Calculations on orthorhombic trizinc divanadate (Zn₃V₂O₈) in Cmce with GW (G0W0 from r2SCAN) yield a calculated smallest direct gap of 4.77 eV, a quasiparticle residue at the top of the valence band of 0.75, a QP weight at the CBM of 0.73, a calculated band gap with SOC of 4.70 eV and a calculated Eg^dir (with SOC) of 4.77 eV. When Zn3V2O8 (Cmce) is measured, the band gap is 2.96 eV (powder, UV-vis absorption edge with integrating sphere).